The ionization potential of the Lr atom is 4.96 eV. Germanium (Ge)'s ionization potential is 7.90 eV. The ionization potential of the molybdenum (Mo) atom is 7.09 eV. Lithium (Li) has an ionization potential of 5.39 eV.